Calculated properties

crystal	symmetry	case	method	remark	result	experimental value
PtCuBe2	P4/mmm	-	r²SCAN+rVV10	-	spin polarization P of the electric current (P < 0 for minority spin) 0.0 %; v$_{F}$ (rms) 8.64 10⁵ m/s; smallest principal value of the plasma frequency tensor 6.26 eV; product of bulk resistivity and electron mean free path 11.1 10⁻¹⁶ Ω m²; minimum ρλ over the transport axes 9.5 10⁻¹⁶ Ω m²; ρ$_{0λ}$ along the worst transport axis 12.1 10⁻¹⁶ Ω m²	-
1T-TaS$_{2}$	-	-	optB86b-vdW	-	formation energy per atom -1.11 eV/atom	TaS2 (P63/mmc): formation enthalpy = -354 kJ/mol (powder, Kubaschewski's thermochemical tables)
CaCN$_{2}$	R$\bar{3}$m, #166	-0.75% (0001) biaxial strain	PET-MAD-S 1.6 (machine-learned potential)	-	lowest optical-branch frequency at the BZ center (negative for an imaginary mode) 257.3 cm-1	-
In	I4/mmm	(100) surface, 11.5 Å film	DFT-PBEsol	-	E$_{surf}$ 0.58 J/m²	In (I4/mmm): mean surface energy = 0.63 J/m² (generally measured just below melting point)
Zn$_{2}$HfSnN$_{4}$	Pc, #7	+1.5% [010] uniaxial strain	DFT-PBEsol	-	computed bandgap energy 1.14 eV	-
δ′-NbN	-	(0001) in-plane biaxial strain of +2%, no out-of-plane cell relaxation	DFT-PBEsol	-	average nearest-neighbour interatomic distance 2.221 Å; minimum first-shell distance around N 2.221 Å; first-shell N bond distance (max.) 2.221 Å	-
LiV4O8	I-4m2	-	DFT-r2SCAN	-	maximum local magnetic moment 0.97 μ_B; magnitude of the spin polarisation of the Fermi-level density of states 100 %	-
B1 HfN	-	+1% (001) biaxial strain	DFT-PBEsol	without LO-TO splitting	highest-frequency Γ mode without LO–TO splitting 513 cm-1	-